Simulation summary

formula, symmetry, system, functional, remark, result, measured
Ag3SbF12, "P-1, triclinic", "(001)-oriented surface, terminated by half a plane of F, with F and F beneath, from the bulk band edges", DFT (r2SCAN), -, surface ionization potential (IP) 7.9 eV, -
Nb2N3, "Pnma, orthorhombic", dilute Y solute, DFT (r2SCAN), -, enthalpy of solution of Y -2.91 eV; dissolution energy of yttrium at saturation 1.53 eV; V(cell with one Y solute) − V(pristine cell) 6.6 Å^3, -
Rb8O3F2, "C2/m, monoclinic", -, r²SCAN+rVV10, -, E_hull 70 meV atom⁻¹; cohesive energy Ec 2.91 eV/atom; density 3.51 g/cm3, -
Mg2CdSeS2, "Cmc2_1, orthorhombic", F substituting for Se, r²SCAN+rVV10 with HSE06 band edges, further charges may be stable, ε(1-/1+) − Ev 2.42 eV; Ec − ε(1-/1+) 1.02 eV, -
DyFeO3, Pnma, at 600 K, r²SCAN+U, -, 3rd-order/2nd-order force ratio in percent for thermal displacements with classical statistics 20; percent 4-phonon contribution to τ⁻¹ of heat-carrying phonons 15; wave-like tunneling share of κL in percent 23, -
marcasite-type OsSb2(010)/cubic InP(110) heterointerface, -, -, r²SCAN+rVV10 with HSE06 band edges, -, valence band offset ΔEv (positive if lower in InP) 0.137 eV; conduction band offset ΔEc (positive if lower in InP) -0.360 eV, -
Hf4InAlC2, P-3m1, -, DFT (r2SCAN), -, ρλ product along the least favorable axis 63.6 ×10⁻¹⁶ Ω m², -
Ti2TaMo2, R-3m, -, DFT (r2SCAN), the magnetic order is undecided, largest atom-resolved magnetic moment 0.10 Bohr magnetons; saturation magnetic polarisation Js 0.04 T; magnitude of the spin polarisation P at the Fermi energy 3 %; energy by which FM order is favored over the best competing order 0.0 meV per magnetic atom, -
Ti2TaZn3, "P4/mmm, tetragonal", -, DFT (r2SCAN), -, EFG Vzz (Ti) 1.79 ×10²¹ V/m²; ηQ(Ti) 0.00; abs(CQ) for Ti 10.7 MHz; highest NQR transition frequency for Ti 2.30 MHz; EFG Vzz (Ta) 20.6 ×10²¹ V/m²; ηQ(Ta) 0.00, -
Ag2P7, "C2/m, monoclinic", -, DFT (r2SCAN), -, E_hull 4 meV atom⁻¹; cohesive energy Ec 3.33 eV/atom; density 3.91 g/cm3, -
Ba4YCu3O9, "Pm-3n, cubic", -, DFT (r2SCAN), -, formation energy per atom -2.3 eV/atom, -
CaAl2GeO6, "R-3, rhombohedral", -, DFT (r2SCAN), -, C15 13.1 GPa, -
MnGaNbO6, "P4_2nm, tetragonal", -, r²SCAN+U, -, maximum phonon wavenumber 827 1/cm; arithmetic mean of the phonon frequencies 395 1/cm; θD (from mean phonon frequency) 758 K; max. phononic bandgap width 26 1/cm; zero-point energy correction 73.5 meV atom⁻¹; mass-specific isochoric heat capacity at 298 K 0.524 J/g·K, -
LaMg4Zn8, I4/mmm, -, DFT (r2SCAN), -, interband ε2 at 3 eV 11; interband ε2 at 5 eV 4.1, -
Ba2YFe3O8, "P4/mmm, tetragonal", -2.25% (100) biaxial strain, DFT (r2SCAN), -, density of states N(E) averaged over approximately EF ± 0.4 eV 0.192 states/eV per atom; spin polarisation in the vicinity of the Fermi level -46.53 %; maximum site-projected spin moment 4.023 Bohr magnetons; average of the two in-plane principal stresses (tension taken as positive) -4.578 GPa, "unstrained Ba2YFe3O8 (P4/mmm): ordered moment = 3.49 μB (for Fe, 295 K, neutron powder diffraction)"
BaNb7O9, "P4/mmm, tetragonal", -, DFT (r2SCAN), -, interband ε2 at 3 eV 11; interband ε2 at 5 eV 6.2, -